DFT results

According to r2SCAN+rVV10, Sn-119 Mossbauer data on PtSnTe4 [P2/m] has an isomer shift against CaSnO3 or SnO2 (Sn) of 2.02 mm/s, a quadrupole splitting (Sn) of 0.48 mm/s, a field gradient Vzz (Sn) of -5.38 ×10²¹ V/m² and a field gradient's asymmetry (Sn) of 0.66.

According to r²SCAN, Al5MgNi [Cmcm] has a density of 3.19 g/cm³, an energy above competing phases of 19 meV/atom, a cohesive energy of 3.70 eV/atom and a states at Fermi level of 0.29 per eV per atom.

At the r²SCAN level, Hf3Sn [Pm-3n] shows a density of 12.62 g/cm³, a mean distance to the nearest neighbour of 2.863 Å, a lattice constant a of 5.562 Å and a mean distance from the Hf site to its 14 nearest neighbours of 3.232 Å.

According to r2SCAN+rVV10, the AgAlO2(10-10) [P6_3/mmc]/AgScO2(0001) [R-3m] interface has a work of separation of 1.12 J/m², a shortest distance across of 2.08 Å and an interface dipole of 0.76 eV.

According to r²SCAN, Ca4MnN4 [Pnma] has a distance to the next valence band of its spin of 0.00 eV.

At the r²SCAN level, GaPtW6 [Pm-3] shows a volume of 15.5 Å³ per atom.

According to r2SCAN+rVV10, Bi2In6Pd [P-62m] has a plasma frequency of 5.15 eV, a rms Fermi velocity of 8.24 ×10⁵ m/s, a resistivity times mean free path of 16.1 ×10⁻¹⁶ Ω m², a lowest plasma frequency of 4.75 eV, a highest plasma frequency of 5.33 eV and a resistivity times mean free path along best axis of 15.1 ×10⁻¹⁶ Ω m².

At the r²SCAN level, half-Heusler DyPtSb shows an electron Frohlich coupling of 0.026, an electron polaron binding of 0.45 meV, an electron polaron mass of 0.051 m_e, a hole Frohlich coupling of 0.057, a hole polaron binding of 0.98 meV and a hole polaron mass of 0.24 m_e.

According to r²SCAN, NO3PSi [P1] (temperature: 300) has a lattice thermal conductivity in its best direction at 300 K by the Boltzmann equation in r2SCAN of 28.55 W/(m K), a mean lattice thermal conductivity with one isotope of each element at 300 K by the Boltzmann equation in r2SCAN of 25.81 W/(m K), a share of the heat-carrying phonons' scattering that is by four-phonon collisions at 300 K by the Boltzmann equation in r2SCAN of 20.0 %, a free path beyond which half of the heat is carried at 300 K by the Boltzmann equation in r2SCAN of 27.5 nm, a lattice thermal conductivity along a at 300 K by the Boltzmann equation in r2SCAN of 26.42 W/(m K) and a lattice thermal conductivity along b at 300 K by the Boltzmann equation in r2SCAN of 28.15 W/(m K).

At the HSE level, FGaO [Fddd] shows a computed least direct gap of 4.32 eV and a computed band gap with spin-orbit coupling of 4.32 eV.

According to r²SCAN, As3Ba2Sr2 [I2_13] has a density of 4.89 g/cm³, an energy above competing phases of 62 meV/atom, a cohesive energy of 3.62 eV/atom and a states at Fermi level of 0.94 per eV per atom.

At the PET-OMAD-S+D3(BJ) (machine-learned potential) level, Al2SSe2 [I4_1md] shows a lowest optical phonon at the zone centre (negative if imaginary) of 58.42 cm⁻¹, a mean lattice thermal conductivity at 300 K of 3.232 W/(m K), a lattice thermal conductivity across the c axis at 300 K of 3.263 W/(m K), a lattice thermal conductivity along the c axis at 300 K of 3.169 W/(m K) and a mean lattice thermal conductivity at 300 K with a single isotope of each element of 3.275 W/(m K).

At the r2SCAN with spin–orbit coupling level, SeS2 [C2] shows a undoped Seebeck coefficient with scattering by density of states (900 K) of 364 μV/K.

According to r2SCAN+rVV10 with HSE06 band edges, interstitial hydrogen (H_i) in GeP2 [Pbam] (at the chemical potential limit most favorable to the defect) (remark: further charges may be stable) has a formation energy with Fermi level at valence band top (charge +1) of 0.35 eV, a formation energy with Fermi level at valence band top (charge 0) of 1.59 eV and a formation energy with Fermi level at valence band top (charge -1) of 2.72 eV.

At the r²SCAN level, the (01-12) surface plane of Ca2InPd3 [R-3m] (terminated by PdIn over Ca) shows a work function of 3.82 eV.

According to r2SCAN+rVV10, O4PdSe [C2/c] has a shear modulus of 17 GPa and a Young's modulus of 43 GPa.

According to r²SCAN, Hf2N [Pnnm] has a density of 13.41 g/cm³, an energy above competing phases of 5 meV/atom, a cohesive energy of 7.19 eV/atom and a states at Fermi level of 0.38 per eV per atom.

At the r2SCAN+D3(BJ) level, CH4N2Se [P2_12_12] shows a computed band gap of 3.00 eV.

According to r²SCAN, Zr3N4 [R-3m] has a highest phonon frequency of 788 cm-1, a highest longitudinal phonon frequency at gamma of 773 cm-1, a mean phonon frequency of 370 cm-1, a Debye temperature of the mean phonon frequency of 710 K, a widest phonon gap of 0 cm-1 and a zero point energy of 68.8 meV/atom.

According to GGA-PBEsol, InGaBAs3 [Cm] (remark: doubtful) has a mean lattice thermal conductivity at 300 K of 18.24 W/(m K) and a mean lattice thermal conductivity at 300 K with a single isotope of each element of 18.45 W/(m K).

According to GGA-PBEsol, Mn2FeGa [F-43m] (-2% biaxial strain in the (001) plane) (remark: doubtful) has a lowest optical phonon at the zone centre (negative if imaginary) of 197.7 cm⁻¹.

At the r²SCAN level, MgPt2Zn [P4/mmm] shows a states at Fermi level with spin-orbit coupling of 0.22 per eV per atom and a cohesive energy with spin-orbit coupling of 4.13 eV/atom.

At the r2SCAN+rVV10 with HSE06 band edges level, a BaSnO3(110) [Pm-3m]/InGaAs2(100) [P-4m2] [zincblende (110)] stack, lattice match 2 shows a valence offset (film less substrate) of -3.17 eV and a conduction offset (film less substrate) of -1.14 eV.

In experiments on CdSe (P63mc), the volume is 28.05 Å³/atom (diffraction). According to PBE0, zinc-blende CdSe has a volume of 28.9 Å³ per atom.

At the r²SCAN level, Ag2CdGeS4 [I-42m] shows a rms displacement at 298 K (Ag, c) of 0.169 Å, a rms displacement at 298 K (Ag, perpendicular to c) of 0.207 Å, a rms displacement at 298 K (Cd, c) of 0.157 Å, a rms displacement at 298 K (Cd, perpendicular to c) of 0.134 Å, a rms displacement at 298 K (Ge, c) of 0.105 Å and a rms displacement at 298 K (Ge, perpendicular to c) of 0.102 Å.

According to GGA-PBEsol, Lu2NiO6V [R-3] (remark: doubtful) has a magnetic moment of 0.10 μB per atom.

According to r²SCAN, Au3Ti [Pmmn] (remark: metallic, and in good metals electrons carry most of the heat) has a bulk over shear modulus of 3.05, a longitudinal sound speed of 3.84 km/s, a transverse sound speed of 1.83 km/s, a mean sound speed of 2.06 km/s, a Debye temperature of 239 K and a minimum lattice thermal conductivity of 0.63 W/(m K).

According to r²SCAN, BaCrFSe2 [P2_1/m] has an electron density of states mass of 1.8 m_e, an effective density of conduction states at 300 K of 6.2e+19 per cm³, a distance to the next conduction band of its spin of 0.13 eV, a distance to the conduction bottom of the other spin of 0.58 eV, a hole mass of 0.78 m_e and a hole density of states mass of 0.74 m_e.

At the r²SCAN level, Y2RhPt [Pmc21] shows a colour CIELAB (L*) of 77, a colour CIELAB (a*) of 2, a colour CIELAB (b*) of -1 and a colour CIELAB (C*) of 2.

According to r²SCAN, Nb4WSi3 [I4/mcm] has an interband ε2 (0.5 eV) of 65, an interband ε2 (0.75 eV) of 47, an interband ε2 (1 eV) of 41, an interband ε2 (1.25 eV) of 31, an interband ε2 (1.5 eV) of 33 and an interband ε2 (2 eV) of 25.

According to r2SCAN+rVV10, the Nb3Ge(100) [Pm-3n]/NaF(100) [Fm-3m] interface (remark: this method failed a lab check: work of separation) has a work of separation of 0.640 J/m².

According to r²SCAN, LaMg3Sn2 [C2/m] has a reflectance (450 nm) of 59 %, a reflectance (550 nm) of 55 %, a reflectance (633 nm) of 53 % and a reflectance (650 nm) of 53 %.